Computed values

Formula; Space group; Case; observed; Functional; Remark; Mean atomic volume [Å3/atom]
TiCo; Pm-3m, #221; -; -; PBEsol; not the ground state; 12.7
C32H16O6; P21/c, #14; -; volume = 10.56 Å³/atom (diffraction); rVV10; -; 10.0
Zn2CrSbO6; P21/m; -; -; r2SCAN+U; -; 10.2
LiMoTe2Cl; R3m; -; -; r2SCAN+rVV10; -; 23.5
AlB3P2As2; P3m1; +2% biaxial strain in the (0001) plane; -; PET-OMat-S (machine-learned potential); -; 15.1
Lu3Os4Si13; Pm-3n, #223; -; -; r2SCAN; -; 16.6
copper metavanadate; Amm2, #38; -; -; r2SCAN; -; 14.4
AgSn; Cmcm, #63; -; -; PET-OMAD-S (machine-learned potential); doubtful: it relaxed to a cell whose proportions differ from the given one's by over 8%; 21.0
Sc2GeO2; I4/mmm, #139; -; -; MACE-MPA-0 (machine-learned potential); -; 16.0
LiY2RuO6; P21/c, #14; -; -; MACE-MPA-0 (machine-learned potential); -; 11.6
LuCu6O8; Fm-3m; -; -; r2SCAN+U; -; 13.0
Ti6ZnIn; P-6m2, #187; -; -; r2SCAN; -; 17.3
Rh2AuIn; P4/mmm; -; -; r2SCAN; -; 16.0
InGa5NP4As; R3, #146; -; -; r2SCAN; -; 19.7
C15 uranium dialuminide; -; -; -; r2SCAN; -; 19.7
VMo5; Cmmm, #65; -; -; r2SCAN; -; 15.2